Ga2InAs3 in Cc, point defect V_Ga, site 4a at 0.5 0.25 -0.0 | r²SCAN+rVV10 with HSE06 band edges | emission width at 300 K (hole capture at charge 0): 0.30 eV
AlV2 in I4/mcm | DFT-r2SCAN (remark: doubtful) | formation energy: 0.0 eV per atom
Y4SiSbTe2 in P2/m | r²SCAN+rVV10 | elastic constant (C11): 119 GPa | elastic constant (C12): 34.2 GPa | elastic constant (C13): 45.0 GPa | elastic constant (C22): 122 GPa | elastic constant (C23): 46.0 GPa | elastic constant (C33): 104 GPa
Zn2MgO3 in Immm, valence-band holes | r²SCAN+SOC | Seebeck coefficient at 600 K (doping 1e+18 per cm³): 804 μV/K | Seebeck coefficient at 600 K (doping 1e+19 per cm³): 606 μV/K | Seebeck coefficient at 600 K (doping 1e+20 per cm³): 409 μV/K | Seebeck coefficient at 600 K (doping 1e+21 per cm³): 224 μV/K
Ca2Pt4Zn3Ga in P-4m2 | DFT-r2SCAN | reflectance (450 nm): 56 % | reflectance (550 nm): 65 % | reflectance (633 nm): 66 % | reflectance (650 nm): 67 %
Na2SbAsSe4 in P1 | evGW0 from r²SCAN | least direct gap by evGW0: 1.98 eV
CrLiKO4 in I-4 | DFT-r2SCAN | volume: 17 Å³ per atom; vs lab value: CrLiKO4 (Pna21): volume = 15.01 Å³/atom (diffraction)
BiY4N3 in P63/mmc | DFT-r2SCAN | mean Bader basin volume (Y): 14.4 Å³ | mean Bader basin volume (Bi): 34.8 Å³ | mean Bader basin volume (N): 16.8 Å³
cubic perovskite BaSiO3 | DFT (LDA) | electron effective mass: 0.27 electron masses
SrW5Si3 in Pmma | DFT-r2SCAN | density: 11.29 g/cm³ | states at Fermi level: 0.32 per eV per atom
HfZr3Ti4Ge4 in Amm2, -2.4% biaxial strain in the (010) plane | DFT-r2SCAN | lattice constant a: 5.249 Å | lattice constant b: 5.467 Å | lattice constant c: 14.56 Å | density: 7.425 g/cm³ | mean distance to the nearest neighbour: 2.674 Å | shortest distance from Hf to its first shell of neighbours: 2.710 Å
RhLaF6 in R-3 | r²SCAN shifted to the HSE06 gap | refractive index at 589 nm (across c): 1.60 | refractive index at 589 nm (along c): 1.63
Ruddlesden-Popper SnBa2O4 in I4/mmm, point defect H_i, in the growth that favours it most | r²SCAN with HSE06 band edges | formation energy with Fermi level at valence band top (charge +1): -1.57 eV | formation energy with Fermi level at valence band top (charge -1): 5.29 eV
TiZr5O3 in P31m | PBEsol+DMFT | largest lasting moment of a d shell in the paramagnet: 0.063 μB | largest instantaneous moment of a d shell: 1.492 μB | mass enhancement of the quasiparticles: 1.050
Zn2CdMgTe4 in P-42m | DFT-r2SCAN | lowest optical phonon at the zone centre (negative if imaginary): 45.06 cm⁻¹ | mean electronic relative permittivity: 6.944
RhAgCs2Cl6 in Fm-3m | DFT-r2SCAN | volume: 26 Å³ per atom
MoSn2F8 in P-1 | r²SCAN+U+rVV10 shifted to the HSE06 gap | computed onset above band gap: 0.20 eV | onset of direct absorption at 10 per μm: 4.66 eV | direct absorption at 589 nm: 0.00 per μm | efficiency of an ideal solar cell 0.5 μm thick by direct absorption: 9.8 %
PrMn7O12 in C2/m | r²SCAN+U | interband ε2 (3 eV): 1.6 | interband ε2 (5 eV): 4.9
PaSiBr in R-3m | r²SCAN+rVV10 | sizes of spin moments (with spin-orbit coupling, Pa): 0.68 μB | net spin moment (with spin-orbit coupling): 0.90 μB per formula unit
calcite-type ScBO3 in R-3c | DFT-r2SCAN | strongest Raman line: 392 cm-1 | strongest Raman line percent of area: 46 | strongest Raman line efficiency: 97 ×10⁻⁹ per cm per sr | total Raman efficiency: 210 ×10⁻⁹ per cm per sr | mean electronic permittivity: 3.63
BaSrAgAu in Amm2 | DFT-r2SCAN | resistivity times mean free path along worst axis: 28.4 ×10⁻¹⁶ Ω m²
Cd3ZnSe3Te in R3m, neutral Te vacancy, 32-atom cell, from the pure elements | DFT-HSE06 | formation energy: 2.6 eV
MgSiO3 in P21/c | DFT-PBEsol | electron effective mass: 0.42 electron masses
Na2S2O7 in P-1 | DFT-r2SCAN | bulk modulus: 32 GPa